First-principles data

monoclinic Hf4CN2 (C2/m, monoclinic) by r2SCAN -> volume 13.6 Å³ per atom
BaNiC (P21/m) by r2SCAN -> volume 24.1 Å³ per atom
rhombohedral MoW4Ta2 (R-3m, rhombohedral), -2.4% strain applied along the [0001] axis by EAM (force field) -> volume 16.2 Å³ per atom
orthorhombic InGaAsBi (I2_12_12_1, orthorhombic) by PET-OMAD-S (machine-learned potential) -> volume 29.7 Å³ per atom
triclinic Sb8Se3S9 (P-1, triclinic) by r2SCAN+rVV10 -> volume 25.4 Å³ per atom
trigonal SbTeCl (P3m1, trigonal) by r2SCAN+rVV10 -> volume 31.1 Å³ per atom
monoclinic Ti2Zr2LaBa3N8 (Cm, monoclinic) by r2SCAN+rVV10 -> volume 16.4 Å³ per atom
orthorhombic HfInCuSe2S (Cmcm, orthorhombic) by r2SCAN -> volume 22.3 Å³ per atom
triclinic Fe13Si2 (P-1, triclinic) by r2SCAN -> volume 11.5 Å³ per atom
AuS (P21/c) by r2SCAN -> volume 20.8 Å³ per atom
rhombohedral InAlCu2O4 (R-3m, rhombohedral) by HSE06 -> volume 11.8 Å³ per atom
stannite ZnCu2GeTe4, -4.5% strain applied along the [110] axis by MACE-MPA-0 (machine-learned potential) -> volume 27.9 Å³ per atom
Bi2Sb6Te9 (R-3m, rhombohedral), random alloy by r2SCAN+rVV10 -> volume 33.2 Å³ per atom
alpha-Sn (Fd-3m, cubic), under biaxial strain of +1.2% in the (001) plane by LDA -> volume 34.3 Å³ per atom [experiment: unstrained Sn (Fd-3m): volume 34.19 Å³/atom (diffraction)]
rhombohedral In5As4Sb (R3m, rhombohedral), -1.5% strain applied along the [11-20] axis by HSE06 -> volume 29.6 Å³ per atom
rhombohedral Co6Nb7 (R-3m, rhombohedral), +1% strain applied along the [1-100] axis by PET-OMAD-S (machine-learned potential) -> volume 13.9 Å³ per atom